Calculated properties

r²SCAN gives the V-Cr-Mn compound VCr2Mn [I4/mmm] a volume per atom of 13 Å^3/atom. PBEsol gives NbC [P-6m2] a volume per atom of 11 Å^3/atom. When NbC (Fm-3m) is measured, the volume is 11.16 Å³/atom (diffraction).